DFT results

With DFT (PBEsol), we obtain for Sr4PbS5 (I4/m, tetragonal) a volume of 27 Å³ per atom.
Calculations on D019 Ti3Sn (P63/mmc) with hybrid DFT (HSE06) yield a volume of 18 Å³ per atom.
Calculations on BaY2Hg4 (Immm, orthorhombic) with SevenNet-l3i5 (machine-learned potential) yield a volume of 30 Å³ per atom.
Calculations on NbCoRhCu (F-43m, cubic) with DFT (r2SCAN) yield a volume of 14 Å³ per atom.
Calculations on KCeThTe6 (Amm2, orthorhombic) with r2SCAN+rVV10 yield a volume of 35 Å³ per atom.
With DFT (r2SCAN), we obtain for MnFeSb (F-43m) a volume of 18 Å³ per atom.
With DFT (PBEsol), we obtain for Ba4Se2BrCl3 (Cm, monoclinic) a volume of 34 Å³ per atom.
With DFT (r2SCAN), we obtain for NaScP2S6 (Fdd2, orthorhombic) a volume of 25 Å³ per atom.
Calculations on C22H12N6NiS4 (P-1) with r2SCAN+rVV10 yield a volume of 12 Å³ per atom. In experiments on it, the volume is 12.11 Å³/atom (293 K, diffraction).
With DFT (r2SCAN), we obtain for Ag3AuGa (Pnma, orthorhombic) a volume of 17 Å³ per atom.
With PBEsol+U, we obtain for LaBiV2O8 (I-4m2, tetragonal) a volume of 15 Å³ per atom.
Calculations on Ru2RhNiAl4 (Pmm2, orthorhombic) with vdW-DF2 yield a volume of 14 Å³ per atom.
With DFT (r2SCAN), we obtain for In5BP2As4 (P4mm) a volume of 22 Å³ per atom.
With DFT (PBEsol), we obtain for CsVAs2Se7 (C2) a volume of 29 Å³ per atom.
With mBEEF, we obtain for KCuF2 (R-3m, rhombohedral) a volume of 22 Å³ per atom.
Calculations on tungsten digermanide (I4/mmm, tetragonal) with r2SCAN+SOC yield a volume of 15 Å³ per atom.
Calculations on MgRh3In2 (P-3m1, trigonal) with DFT (PBEsol) yield a volume of 16 Å³ per atom.
Calculations on Ru7Rh2Ni (P3m1, trigonal) (under biaxial strain of -1.5% in the (0001) plane) with DFT (r2SCAN) yield a volume of 13 Å³ per atom.
With DFT (r2SCAN), we obtain for LaMg4Ni2 (P42/mnm, tetragonal) a volume of 20 Å³ per atom.
Calculations on VPd7Ge2 (I4/mmm, tetragonal) with DFT (PBEsol) yield a volume of 15 Å³ per atom.
Calculations on TaMo2N3 (C2/m, monoclinic) with DFT (r2SCAN) yield a volume of 11 Å³ per atom.
With DFT (r2SCAN), we obtain for Ra3PbO (R-3) a volume of 41 Å³ per atom.
Calculations on Tl4O4Cl2IBr (Fmm2, orthorhombic) with SevenNet-0+D3(BJ) (machine-learned potential) yield a volume of 24 Å³ per atom.
With SevenNet-l3i5 (machine-learned potential), we obtain for BaTi2TlO6 (Cm) a volume of 17 Å³ per atom.